DFT results

Formula & Space group & System & Functional & Bulk modulus [GPa] & experimental value \\
\hline
monoclinic Cd$_{3}$HgZnTe$_{5}$ & Cm, #8 & - & MACE-MPA-0 (machine-learned potential) & 36 & - \\
orthorhombic NiSiP$_{4}$ & P2$_{1}$2$_{1}$2, #18 & without spin polarization & r²SCAN & 132 & - \\
O3-NaScO2 & R-3m & - & GGA-PBEsol & 112 & - \\
magnesium oxide & - & +1.5% [110]/[001] shear strain & GGA-PBEsol & 157 & unstrained MgO (Fm-3m): bulk modulus 160.3 GPa (ground-state structure, not zinc-blende) \\
tetragonal TiSiAs & I4/mmm, #139 & - & r²SCAN & 132 & - \\
trigonal Rb$_{2}$NiC$_{2}$ & P$\bar{3}$m1, #164 & - & r2SCAN+rVV10 & 38 & - \\
rhombohedral BiMg$_{2}$AlO$_{6}$ & R3, #146 & - & r²SCAN & 157 & - \\
ScInN2 & I-42d & - & GGA-PBEsol & 141 & - \\
monoclinic strontium pyroarsenate & C2/m, #12 & - & r2SCAN+rVV10 & 75 & - \\
RuPd3 & Pm-3m & - & GGA-PBEsol & 238 & - \\
hexagonal ZrWAlC & P6$_{3}$mc, #186 & - & GGA-PBEsol & 175 & - \\
rock-salt lanthanum monosulfide & Fm$\bar{3}$m, #225 & - & PET-OMAD-S (machine-learned potential) & 102 & bulk modulus 89 GPa \\
NaCl-type barium sulfide & - & +0.5% equibiaxial strain in (001) & GGA-PBEsol & 45 & BaS (Fm-3m): bulk modulus 55.1 GPa (high-pressure X-ray diffraction) \\
B20 cobalt monosilicide & P2$_{1}$3, #198 & under 4.5 GPa pressure & GGA-PBEsol & 263 & CoSi (P213) at ambient pressure: bulk modulus 207 GPa \\
iridium & - & - & GGA-PBEsol & 391 & bulk modulus 383 GPa (fcc, powder, 300 K, diamond-anvil cell x-ray diffraction) \\
NbMnGe & P-62m & - & r²SCAN & 153 & - \\
orthorhombic Hf$_{2}$RhPd$_{2}$Si$_{2}$ & Pbam, #55 & - & GGA-PBE & 177 & - \\
cubic Sr$_{3}$MgO$_{4}$ & Pm$\bar{3}$m, #221 & - & PBE+D3(BJ) & 98 & - \\
Mo3Ni & Pm-3m & - & EAM (force field) & 106 & - \\
LuF3 & P63/m & - & r²SCAN & 86 & - \\
tetragonal RuTaAl$_{2}$ & I4/mmm, #139 & - & GGA-PBEsol & 183 & - \\
triclinic K$_{11}$Cd$_{2}$Sb$_{5}$ & P$\bar{1}$, #2 & - & r2SCAN+rVV10 & 16 & - \\
rhombohedral AlBP$_{2}$ & R3m, #160 & uniaxially strained by +1.6% along [0001] & GGA-PBEsol & 103 & - \\
cubic Ta$_{6}$AuSn & Pm$\bar{3}$, #200 & - & GGA-PBE & 190 & - \\